1. LiTlMoO4 in Cm: hybrid DFT (HSE06) theoretical minimum direct band gap 5.06 eV, theoretical fundamental gap including spin–orbit effects 4.57 eV, theoretical lowest direct bandgap including spin-orbit interaction 4.99 eV
2. Sc4AuAl3 in P4/mmm: DFT (r2SCAN) modulus of elasticity in shear 39.4 GPa, modulus of elasticity 103 GPa, Poisson ratio (ν) 0.30, ρ 4.92 g/cm³, bulk modulus −V(∂P/∂V) 88.0 GPa, universal anisotropy 4.8
3. Hf3NiIr2Ga2Al in Amm2: DFT (r2SCAN) unscreened free-carrier plasma energy ħω_p 1.88 eV, unscreened plasma energy (minimum over polarisation directions) 0.96 eV, lowest bulk plasmon energy 17.64 eV, total solar absorptance of an opaque surface 46 %, luminous transmittance of a 10 nm thick film 23 %, width of the hyperbolic region 0.00 eV
4. ZrPtNi3Pd in R3m: DFT (r2SCAN) DOS within ~0.4 eV of EF 0.933 states/eV per atom
5. amorphous Zn-Mg-O (cation ratio Zn:Mg = 74:26): r²SCAN+rVV10 (remark: a learned potential made the glass) harmonic specific heat at 500 K 0.643 J/g·K, harmonic specific heat at 600 K 0.661 J/g·K
6. Co3Zn4 in I4/mmm: DFT (r2SCAN) unscreened free-carrier plasma energy ħω_p 6.50 eV, unscreened plasma energy (minimum over polarisation directions) 6.01 eV, lowest bulk plasmon energy 13.95 eV, plasmonic figure of merit −ε′/ε″ at 633 nm 0.31, total solar absorptance of an opaque surface 33 %, luminous transmittance of a 10 nm thick film 22 %
7. GeI2/MoxW1−xSe2 (x = 0.75) bilayer: r²SCAN+rVV10 binding energy per unit area 13.1 meV/Å², van der Waals gap 3.66 Å, interface dipole -0.0556 eV
8. Li2Mg2PdCuSn2 in P-4m2: DFT (r2SCAN) CIE 1976 lightness 74, CIELAB a* (+ red, − green) -3, colour coordinate b* -12, C* 12
9. Ni-Si-B glass (20 at.% Si and 17 at.% B, balance Ni): DFT (r2SCAN) (remark: a learned potential made the glass) mass density 7.35 g/cm³
10. TlFeSe2 in C2/m: DFT (r2SCAN) (remark: not the ground state; doubtful) average volume per atom 24.5 A^3/atom; vs experimental value: volume = 25.75 Å³/atom (diffraction)
11. LaCuTe2 in P2/m: r²SCAN+rVV10 shifted to the HSE06 gap static refractive index n(0) 3.18, ε∞ 10.1, refractive index n (λ = 589 nm) 4.02, zero-frequency electronic birefringence Δn(0) 0.116, optical birefringence at 589 nm 0.280, threshold energy for direct absorption of 1 per micrometer 1.41 eV
12. YPdSi2(100) in Pnma, terminated by a half-occupied layer of Pd, with Y beneath: DFT (r2SCAN) isotropic part of the surface stress tensor (positive for tension) -0.6 N/m
13. NbAs2 in C2/m, -3% biaxial strain in the (100) plane: DFT (PBEsol) minimum optical phonon frequency ω_min at the Γ point (imaginary modes negative) 124.9 cm-1
14. CaZnIn3 in I4mm: DFT (r2SCAN) average atomic basin volume of calcium from Bader analysis 16.5 Å³, average atomic basin volume of zinc from Bader analysis 21.7 Å³, average atomic basin volume of indium from Bader analysis 28.5 Å³
15. kyanite-type Al2GeO5, electron self-trapping: DFT (r2SCAN) trapping energy 0.25 eV, energy level below the conduction band minimum 2.01 eV, strain energy of the distorted lattice 1.76 eV, activation energy for hopping 0.25 eV
16. NaSr3BiO6 in R-3c: DFT (r2SCAN) hull distance 0.0 meV/atom, cohesive energy of the solid 4.68 eV atom⁻¹, ρ 5.84 g/cm³, spin-orbit-corrected formation energy per atom -2.294 eV atom⁻¹
17. TaCl4F in I-4: r²SCAN+rVV10 modulus of elasticity in shear 6.6 GPa, modulus of elasticity 16.4 GPa, Poisson ratio (ν) 0.25, ρ 3.64 g/cm³, bulk modulus −V(∂P/∂V) 11.0 GPa, universal anisotropy 0.27; vs experimental value: density = 3.57 g/cm³ (tetragonal, calculated from X-ray cell)
18. La2YMgCo in P4/mmm: DFT (r2SCAN) single-crystal elastic constant C11 66.5 GPa, single-crystal elastic constant C12 31.9 GPa, single-crystal elastic constant C13 28.9 GPa, single-crystal elastic constant C33 73.1 GPa, single-crystal elastic constant C44 17.2 GPa, single-crystal elastic constant C66 20.3 GPa
19. BaAl2Te2Se2 in Cccm: r²SCAN+rVV10 theoretical minimum direct band gap 2.89 eV, theoretical fundamental gap including spin–orbit effects 2.36 eV
20. AgPbCl3 in Cm: r²SCAN+rVV10 average atomic basin volume of silver from Bader analysis 19.8 Å³, average atomic basin volume of lead from Bader analysis 24.0 Å³, average atomic basin volume of chlorine from Bader analysis 30.3 Å³
21. PbMnVCl6 in P-31c: r²SCAN+U+rVV10 largest on-site spin moment (sphere-integrated) 4.49 Bohr magnetons
22. YbNi in Pnma, (100) surface, ending in Yb over Ni: DFT (r2SCAN) local magnetic moment of the topmost Yb atoms 0.19 Bohr magnetons
23. P212121 ZnO2H2(001) on P42/mnm SnO2(100): r²SCAN+rVV10 with HSE06 band edges valence band offset of ZnO2H2 with respect to SnO2 0.0473 eV, conduction band offset of ZnO2H2 with respect to SnO2 2.12 eV
24. Y2CSe in P63/mmc: DFT (r2SCAN) bulk modulus B0 104 GPa